DFT results

Crystal & Symmetry & Case & Method & Remark & Calculated band gap [eV] & observed \\
\hline
rock-salt YN & - & uniaxial strain ∥ [001]: +3% & DFT-HSE06 & - & 1.05 & unstrained YN (Fm-3m): band gap 1.5 eV \\
double perovskite Ba2HoRuO6 & - & - & DFT-HSE06 & 4f levels left out & 2.19 & - \\
Rb4HfS4 & I-42m & P = 4 GPa & DFT-PBEsol & - & 2.83 & - \\
Na3TaF8 & C2/c & P = 8 GPa & evGW0@PBEsol & - & 10.18 & - \\
Kr & Pm-3n & P = 6 GPa & ωB97X & - & 13.15 & Kr (solid) at ambient pressure: band gap 11.6 eV (between occupied and unoccupied single-particle bands) \\
Ba3Ag2Zn2P4 & P-3m1 & - & DFT-HSE06 & - & 0.08 & - \\
YInSc2Te2 & P4mm & (001) plane strained biaxially by +1.6%, remaining dimensions unchanged & LDA+SOC & - & 0.00 & - \\
AlOCl & Pmmn & - & r2SCAN+D3(BJ) & - & 6.73 & - \\
KNO3 phase IV & Pnma & - & DFT-HSE06 & - & 5.48 & - \\
Ba2CuAu & P63/mmc & - & DFT-PBEsol & - & 0.00 & - \\
orthorhombic PdS2 & - & - & r2SCAN+rVV10 & - & 0.07 & band gap 0.7 eV \\
Ce2S3F & Ibam & - & DFT-r2SCAN & - & 0.00 & - \\
AsTeSe4 & C2/m & - & r2SCAN+rVV10 & - & 0.00 & - \\
LiBO2 & Pbcm & - & DFT-HSE06 & - & 7.82 & LiBO2 (P21/c): optical gap 7.56 eV (vacuum-UV transmission cutoff) \\
MgPbSSe & R3m & uniaxial strain ∥ [0001]: +2.4% & DFT (LDA) & - & 0.57 & - \\
ZrPt6Cu & P4/mmm & P = 16 GPa & HSE12s & - & 0.00 & - \\
BaNi2Sb2 & C2/m & - & DFT-HSE06 & - & 0.00 & - \\
Tl2MoF6 & P-3m1 & - & DFT-HSE06 & - & 2.14 & - \\
LuAlO3 & Pnma & - & DFT-HSE06 & - & 7.72 & - \\
SrCa2Zn2 & Cmmm & - & DFT-HSE06 & - & 0.00 & - \\
YScMgAg & F-43m & - & DFT-r2SCAN & - & 0.00 & - \\
CoAsTe & Pbca & - & DFT-HSE06 & - & 0.60 & - \\
AgCuZnSnTe4 & I-4 & - & r2SCAN+rVV10 & - & 0.00 & - \\
AgInS1.25Te0.75 & I-42d & random alloy & DFT-HSE06 & - & 1.13 & - \\
Hf3FeIr2 & P4/mmm & in the unit cell of Hf3FeCo2 & DFT-PBEsol & - & 0.00 & - \\
Pb2Hg4Se3S3 & P1 & (001) biaxial strain, ε = +2% & GW (G0W0@HSE06) & - & 2.27 & - \\
Ce2N2Se & P-3m1 & (0001) biaxial strain, ε = -3% & DFT-HSE06 & - & 1.91 & - \\
C14H11KO4 & C2/c & - & r2SCAN+rVV10 & - & 3.70 & - \\
Ge4Se3Te & Pm & +1.6% [010] uniaxial strain, lateral dimensions fixed & GW (G0W0@r2SCAN) & - & 1.21 & - \\
orthorhombic Bi4Ti3O12 & Aea2 & - & r2SCANh & - & 3.73 & band gap 3.33 eV (orthorhombic layered perovskite (Aurivillius), powder, UV-vis diffuse reflectance spectroscopy) \\
Sc2SnO & Pnma & - & DFT-HSE06 & - & 0.00 & - \\
Lu2Sc3AgSe8 & R3m & - & DFT-PBEsol & - & 1.18 & - \\